Computed values

r²SCAN+rVV10 gives La3GeI3 in I4132 an energy above hull of 0.0 meV/atom, a cohesive energy of 4.53 eV/atom, a states at Fermi level of 0.41 per eV per atom, an unenhanced Sommerfeld coefficient of 6.86 mJ/(mol K²), a density of 5.71 g/cm³ and a formation energy with spin-orbit coupling of -1.501 eV/atom.

PBEsol+DMFT predicts that MgHf2Ni9 in P4/mmm (+0.8% biaxial strain in the (001) plane) has an electronic heat capacity coefficient γ of 42.12 mJ/(mol K²).

PET-OMat, harmonic, on a structure that the potential relaxed and DFT didn't gives orthorhombic IrRu2O7 in Pnma, #62 a ratio of the lowest phonon gap's upper edge to its lower (1 if there is no gap) by a learned potential of 1.03, a zero-point energy by a learned potential of 72.4 meV per atom and a vibrational entropy at 298 K by a learned potential of 166 J/(mol K).

r²SCAN gives orthorhombic IrFeMn2P2 in Pmc2_1, #26 an energy above hull of 19 meV/atom, a cohesive energy of 4.73 eV/atom, a states at Fermi level of 0.56 per eV per atom, an unenhanced Sommerfeld coefficient of 7.92 mJ/(mol K²), a density of 9.02 g/cm³ and a formation energy with spin-orbit coupling of -0.558 eV/atom.

PBEsol+DMFT predicts that LaPtPd2Ga2 in Cmmm has an electronic heat capacity coefficient γ of 7.308 mJ/(mol K²).

r²SCAN+DMFT at 600 K with a fixed double counting predicts that tetragonal Ni2TlS2 in I4/mmm, #139 has a magnetic ions' share of the states at the poorer edge of the gap by DMFT, taken as 0 if there is no gap or a wide band sets it of 0.00 % and an electronic heat capacity coefficient by DMFT of 18.75 mJ/(mol K²). When it is measured, the Sommerfeld coefficient is 30.55 mJ/(mol K²) (below 6 K, from the heat capacity, on a single crystal).

Eliashberg theory (on r²SCAN's linear response, with PBEsol's spin-orbit correction) gives tetragonal Ni4LuP2 in P4_2/mnm, #136 a Sommerfeld coefficient γ in r2SCAN, with any correction for spin-orbit coupling of 13.38 mJ/(mol K²), a superconducting temperature by anisotropic Eliashberg theory in r2SCAN, with any correction for spin-orbit coupling of 0.0 K, an electron-phonon coupling λ of 0.29, a superconducting temperature by isotropic Eliashberg theory of 0.0 K, a product of λ and the phonons' mean square energy in r2SCAN, with any correction for spin-orbit coupling of 193 meV² and a logarithmic mean energy of the phonons that couple in r2SCAN, with any correction for spin-orbit coupling of 21.2 meV. As measured, it has a Sommerfeld coefficient of 15.61 mJ/(mol K²) (below 10 K, from the heat capacity, on a polycrystal).

r²SCAN predicts that monoclinic NiSc3Si3 in C2/m, #12 has an isochoric heat capacity (50 K) of 20.3 J/(mol K), an isochoric heat capacity (100 K) of 74.2 J/(mol K), an isochoric heat capacity (200 K) of 134.4 J/(mol K), an isochoric heat capacity (298 K) of 154.0 J/(mol K), an isochoric heat capacity (600 K) of 169.4 J/(mol K) and an isochoric heat capacity (1000 K) of 172.9 J/(mol K).

r²SCAN gives monoclinic Ga2MgSr2As4 in C2/m, #12 an energy above hull of 109 meV/atom, a cohesive energy of 3.34 eV/atom, a states at Fermi level of 0.03 per eV per atom, an unenhanced Sommerfeld coefficient of 0.72 mJ/(mol K²) and a density of 4.90 g/cm³.

r²SCAN gives monoclinic PrSc3B4O12 in C2/c, #15 an isochoric heat capacity (50 K) of 38 J/(mol K), an isochoric heat capacity (100 K) of 120 J/(mol K), an isochoric heat capacity (200 K) of 244 J/(mol K), an isochoric heat capacity (298 K) of 316 J/(mol K), an isochoric heat capacity (600 K) of 424 J/(mol K) and an isochoric heat capacity (1000 K) of 466 J/(mol K).

r²SCAN gives cubic TaBaO3 in Pm-3m, #221 a vibrational entropy (50 K) of 8.5 J/(mol K), a vibrational entropy (100 K) of 31.0 J/(mol K), a vibrational entropy (200 K) of 76.5 J/(mol K), a vibrational entropy (298 K) of 113.5 J/(mol K), a vibrational entropy (600 K) of 191.0 J/(mol K) and a vibrational entropy (1000 K) of 252.5 J/(mol K).

r²SCAN predicts that hexagonal InAu12Ag3 in P-6m2, #187 has an energy above hull of 6 meV/atom, a cohesive energy of 3.33 eV/atom, a states at Fermi level of 0.30 per eV per atom, an unenhanced Sommerfeld coefficient of 11.4 mJ/(mol K²), a density of 16.45 g/cm³ and a formation energy with spin-orbit coupling of -0.072 eV/atom.

r²SCAN, harmonic, at constant volume predicts that tetragonal Mo5Si3 in I4/mcm, #140 has a harmonic heat capacity at 298 K by r2SCAN of 175.2 J/(mol K). As measured, Mo5Si3 (I4/mcm) has a heat capacity of 43.095 cal/(mol K) (298 K).

r²SCAN predicts that monoclinic Au3IrSr6 in P2_1/c, #14 has an energy above hull of 68 meV/atom, a cohesive energy of 3.34 eV/atom, a states at Fermi level of 0.40 per eV per atom, an unenhanced Sommerfeld coefficient of 9.4 mJ/(mol K²), a density of 6.31 g/cm³ and a formation energy with spin-orbit coupling of -0.505 eV/atom.

PBEsol+DMFT predicts that tetragonal TiZrGe in I4/mmm, #139 has an electronic heat capacity coefficient γ of 9.414 mJ/(mol K²).

r²SCAN predicts that orthorhombic Sn3Fe2Mn in Cmmm, #65 has a vibrational entropy (50 K) of 21.6 J/(mol K), a vibrational entropy (100 K) of 71.4 J/(mol K), a vibrational entropy (200 K) of 153.0 J/(mol K), a vibrational entropy (298 K) of 208.2 J/(mol K), a vibrational entropy (600 K) of 309.6 J/(mol K) and a vibrational entropy (1000 K) of 385.2 J/(mol K).